Computed values

Formula; Space group; System; Method; Remark; Result; expt.
rhombohedral C3H18N3Na3O9S3; No. 148; -; r2SCAN+rVV10; -; "E_hull 56 meV/atom; energy of cohesion 3.91 eV atom⁻¹; ρ 1.63 g/cc"; -
tetragonal BiPd4As2; No. 136; -; DFT (r2SCAN); -; "number of 4d electrons per palladium atom in filled states 9.2; centre of gravity of the occupied Pd 4d states with respect to the Fermi energy -3.15 eV; number of 6s electrons per bismuth atom in filled states 1.9; centre of gravity of the occupied Bi 6s states with respect to the Fermi energy -10.82 eV; number of 6p electrons per bismuth atom in filled states 2.7; centre of gravity of the occupied Bi 6p states with respect to the Fermi energy -3.92 eV"; -
fluorite-type NiSi2(110) on cubic PbSe(110); -; -; r2SCAN+rVV10; this method failed a lab check: work of separation; ideal work of separation 0.801 J m⁻²; -
monoclinic Al2Cs2O3F2; No. 12; -; hybrid DFT (HSE06); -; calculated bandgap 6.0 eV; -
orthorhombic Au2PdSr3; No. 65; -; DFT (r2SCAN); -; "unscreened intraband plasma energy 4.98 eV; smallest principal Drude plasma energy ħω_p 4.88 eV; lowest volume plasmon energy Ep 7.22 eV; −ε′/ε″ (633 nm) 0.33; solar absorptance at zero transmittance 43 %; visible light transmittance of a 10 nm film 42 %"; -
tetragonal Ga6NiSr; No. 123; -; DFT (r2SCAN); -; "dip position in the reflection spectrum 720 nm; R_min at the reflectivity dip 50 %"; -
rhombohedral CrSbF6; No. 148; using the MoSbF6 cell parameters; r2SCAN+rVV10; -; net magnetization 0.4 μ_B/atom; -
rhombohedral KZn2BO3Cl2; No. 155; hole transport; r2SCAN with spin–orbit coupling; -; "Seebeck coefficient α for a doping density of 1e+18/cm³ at room temperature 675 uV/K; Seebeck coefficient α for a doping density of 1e+19/cm³ at room temperature 477 uV/K; Seebeck coefficient α for a doping density of 1e+20/cm³ at room temperature 279 uV/K; Seebeck coefficient α for a doping density of 1e+21/cm³ at room temperature 94 uV/K"; -
trigonal Ga4N3P; No. 156; -; LDA (VWN); -; N(E) within ~0.2 eV of EF 0.055 states/eV per atom; -
tetragonal Ag3AsSe4; No. 121; -; HSE06 with spin–orbit coupling; -; "mh* in the heaviest direction 0.86 m_e; valence band DOS mass 1.0 m_e; Nv at room temperature 2.7e+19 per cm³"; -
zinc-blende GaSb; F-43m; -; HSE06+D3; -; "isotropic shear modulus 37.5 GPa; isotropic modulus of elasticity E 93.3 GPa; isotropic transverse contraction ratio 0.244; single-crystal elastic constant C11 94.8 GPa; single-crystal elastic constant C12 43.6 GPa; single-crystal elastic constant C13 43.6 GPa"; shear modulus = 34.2 GPa (isotropic average of measured elastic constants), Young's modulus = 76 GPa (sphalerite), Poisson's ratio = 0.31 (zincblende), C11 = 88.39 GPa (298 K, ultrasonic wave velocities), C12 = 41.43 GPa (zinc blende)
TiTaN2; P-6m2; (20-21) surface; DFT (r2SCAN); -; surface energy 2.7 J m⁻²; -
amorphous Si55H31N14 at 1.885 g/cm³; -; -; r2SCAN with HSE06's shift; "a learned potential made the glass; this method failed a lab check: refractive index"; refractive index at 633 nm 2.953; -
rhombohedral SmSI; No. 166; at 300 kelvin; r2SCAN+rVV10; -; "lattice thermal conductivity along the a axis 2.9 W/m·K; b-direction phonon thermal conductivity kph 2.9 W/m·K; κph ∥ c 0.74 W/m·K"; -
Tl2BaSnTe4; I-42m; -; DFT (r2SCAN); -; net magnetization 0.0 μ_B/atom; -
hexagonal Ga6Au2LaBa3; No. 191; -; DFT (r2SCAN); -; "abs(CQ) for La 17.8 MHz; highest La NQR frequency 3.81 MHz; EFG tensor eigenvalue Vzz for Ga 1.72 ×10²¹ V/m²; asymmetry parameter η of the Ga EFG tensor 0.01; abs(CQ) for Ga 7.12 MHz; highest Ga NQR frequency 3.56 MHz"; -
tetragonal RuCaO4; No. 80; -; r2SCAN+rVV10; -; highest spin moment of any atom 0.905 μB; -
rhombohedral ZrLa2MgO6; No. 148; -; hybrid DFT (HSE06); -; softest optical mode frequency at q = 0 (negative if unstable) -46.06 cm^-1; -
monoclinic RhICl2; No. 12; -; hybrid DFT (HSE06); -; "calculated Eg^dir 2.32 eV; calculated band gap with SOC 2.09 eV; calculated direct gap Eg,dir with spin-orbit coupling included 2.28 eV"; -
rhombohedral PtTe; No. 166; -; r2SCAN+rVV10; -; "CIE 1976 lightness 83; a* coordinate in CIELAB color space -2; CIELAB b* 6; chroma (C*ab) 7"; -
trigonal PbLaCsF6; No. 159; ordered, space group P3, 100% unlike pairs; DFT (PBEsol); -; energy relative to the P3 ordering with 60% unlike pairs 13.08 meV/atom; -
hexagonal Zn2Sc; No. 191; under biaxial strain of -3% in the (0001) plane, other dimensions fixed; DFT (r2SCAN); without LO-TO splitting; highest optical phonon frequency at Γ 259 cm^-1; -
tetragonal In6Ni; No. 123; -; DFT (r2SCAN); -; "average Bader volume per Ni atom 16.0 Å³; average Bader volume per In atom 24.6 Å³"; -
NiPtGa; Pnma; -; DFT (r2SCAN); -; atomic volume 13 A^3/atom; -